LiPdRhO4 [Imma] by r2SCAN meta-GGA => V_zz(Li) 0.032 ×10²¹ V/m², lithium electric field gradient (EFG) asymmetry parameter 0.99, unsigned quadrupole coupling constant (QCC) of Li 0.031 MHz, max. NQR freq. (Li) 0.018 MHz, V_zz(Rh) 3.88 ×10²¹ V/m², rhodium electric field gradient (EFG) asymmetry parameter 0.56
Ge2P2S6 [Pc] by r²SCAN+rVV10 and r²SCAN => C44 16.0 GPa, C55 14.9 GPa, C66 10.9 GPa, C15 -3.2 GPa, C25 -1.3 GPa, C35 -10.6 GPa
face-centered cubic Pd, (111) facet, 8.9 Å thick film by r²SCAN+rVV10 => vacuum work function 5.37 eV; vs measured: work function 5.9 eV ((111) face)
PrMgPt [P-62m] by r2SCAN meta-GGA => (ρλ)_max (worst transport axis) 22.7 ×10⁻¹⁶ Ω m²
RbNaNiP2 [Cmcm] by r2SCAN meta-GGA => NN P–P separation 2.18 Å, first-neighbor distance r(Ni–P) 2.23 Å, first-neighbor distance r(Na–Ni) 2.90 Å, first-neighbor distance r(Rb–P) 3.43 Å
ordered In0.75Al0.25As0.75Sb0.25 [R3m] by r2SCAN meta-GGA => volume per atom 28.7 Å^3/atom
CaPt3P [P4/nmm] by r2SCAN meta-GGA => mean force-constant self-term for Ca 69 N/m, mean force-constant self-term for Pt 148 N/m, mean force-constant self-term for P 220 N/m
NaAlTe2 [R3] by r²SCAN+rVV10 => elastic shear modulus 6 GPa, tensile modulus 17 GPa
CuCrO2 [R-3m] by RPBE, Reuss's bound, as under hydrostatic pressure => bulk modulus B 126 GPa; vs measured: bulk modulus 156.7 GPa (powder, high-pressure X-ray diffraction)
CaGaF6 [Fm-3m] by r2SCAN meta-GGA => volume-normalised absorption cross-section of a small spherical particle in water over 400–700 nm 2.3 μm²/μm³, volume-normalised absorption cross-section of a small spherical particle in water over 700–1350 nm 1.3 μm²/μm³
NbP2S8 [P-4n2] by r2SCAN meta-GGA => Fröhlich polaron constant α of conduction electrons 1.42, polaron binding energy for electrons 63 meV, hole Fröhlich coupling constant 1.92, h⁺ polaron binding energy 87 meV, effective LO phonon energy ħω_LO 44 meV
ordered Ga0.75Al0.25N [Cm], gallium self-interstitial (Ga(i)) by r²SCAN with HSE06 band edges (remark: further charges may be stable) => (2+/+) CTL above the VBM 2.35 eV, (2+/+) CTL below the CBM 1.38 eV, (+/0) CTL above the VBM 3.69 eV, (+/0) CTL below the CBM 0.04 eV
AgCdRhCl6 [P-31c] by r2SCAN meta-GGA => electron effective mass for density of states calculations 6.7 mₑ, N_c at 300 K 4.3e+20 cm^-3, energy separation between the two lowest conduction bands 0.00 eV, m_h* 2.3 mₑ, m*_DOS,h 4.0 mₑ, effective density of states in the valence band at 300 K 2e+20 cm^-3
CuSb2S4 [Fd-3m] by HSE06 hybrid DFT => computed energy gap including spin-orbit interaction 0.00 eV
Na7Ta(SO4)6 [R-3] by r2SCAN meta-GGA => average Bader volume of Na 9.1 Å^3, average Bader volume of Ta 8.9 Å^3, average Bader volume of S 3.6 Å^3, average Bader volume of O 16.8 Å^3
Ca6SeS5 [C2/m] by r2SCAN meta-GGA => energy separation ΔE to the next valence band 0.00 eV